Calculated properties

GdTl9Te6 [I4/m] | HSEsol | largest spin moment on one atom: 7.078 μB
Mg2VO3 [Immm] | PBEsol+SOC | largest spin moment on one atom: 2.324 μB | largest orbital moment on one atom, in size: 0.031 μB
GdOF [P4/nmm] | B3LYP | largest spin moment on one atom: 6.843 μB
c-BN, Pd(B) center, 1 of 27 replaced | r2SCAN (remark: doubtful) | largest spin moment on one atom: 0.967 μB
TiWAl10 [P312], (0001) biaxial strain, ε = +1% | r2SCAN (remark: doubtful) | largest spin moment on one atom: 0.762 μB | energy relative to the unstrained cell: 2.512 meV/atom | mean in-plane stress, positive in tension: 2.513 GPa
Na2PbMnP2O8 [P-3m1] | r2SCAN | largest spin moment on one atom: 4.564 μB
Cs2NiF5 [P4/mmm] | r2SCAN+rVV10 | largest spin moment on one atom: 0.835 μB
Na2PbMnBr6 [R3] | PBEsol | largest spin moment on one atom: 4.449 μB
MnN [I4/mmm], S(N) center, 1 of 16 replaced | sX-LDA | largest spin moment on one atom: 4.232 μB
MnCr2Se4 [P-1] | r2SCAN (remark: doubtful) | largest spin moment on one atom: 4.392 μB
Cs2MnCl5Br [I4mm], moments aligned ↑↑↓ | HSE12s | largest spin moment on one atom: 3.559 μB | energy relative to the parallel start: -2.184 meV per Mn atom
wolframite-type NiMoO4 [P2/c], +1.6% uniaxial strain along [010], other dimensions held | HSE06 | largest spin moment on one atom: 1.738 μB | energy relative to the unstrained cell: 1.736 meV/atom | uniaxial stress, positive in tension: 3.616 GPa; vs observed: unstrained NiMoO4 (C2/m): ordered moment = 1.45 μB (for Ni, 1.5 K, neutron powder diffraction)
KCr2F7 [Cmmm] | MGGAC (remark: not the ground state) | largest spin moment on one atom: 2.842 μB
CsIrF6 [R-3m], +1.5% [0001] uniaxial strain, lateral dimensions fixed | HSEsol | largest spin moment on one atom: 1.383 μB
RbMoSO6 [P312] | PBEsol+U | largest spin moment on one atom: 0.863 μB
CdVF6 [Fm-3m], FM spin arrangement | WC | largest spin moment on one atom: 0.947 μB
NaNiO2 [P2/c], at the lattice parameters of NaMnO2 | HSE06 | largest spin moment on one atom: 0.934 μB; vs observed: unstrained NaNiO2 (monoclinic Jahn-Teller distorted layered structure, C2/m): ordered moment = 1 μB (powder, for Ni, neutron diffraction)
CoSO4 [Pnma] | r2SCAN+rVV10 (remark: not the ground state) | largest spin moment on one atom: 2.644 μB; vs observed: ordered moment = 3.8 μB (β, for Co, 4.2 K)
Ba4MgCr5O15 [P2/m] | r2SCAN | largest spin moment on one atom: 2.150 μB
ordered Ni2Sn0.5Si0.5O4 [F-43m], up-up-down-down magnetic structure | PBEsol | largest spin moment on one atom: 1.524 μB | energy relative to the parallel start: 12.40 meV per Ni atom
Fe7InN2 [Fm-3m], (001) biaxial strain, ε_∥ = +1.5%, ε_⊥ = 0 | HISS | largest spin moment on one atom: 3.083 μB
GaCoF6 [R-3], on the lattice of CrCoF6 | r2SCAN+rVV10 | largest spin moment on one atom: 3.215 μB
USb2 [Pa-3] | HSE06 | largest spin moment on one atom: 2.348 μB; vs observed: USb2 (P4/nmm): ordered moment = 1.9 μB (for U, at a low temperature, by neutron diffraction, on a single crystal)
(010) Co2V2O7 surface [C2/m], film thickness 8.5 Å | r2SCAN+rVV10 | largest spin moment on one atom: 2.579 μB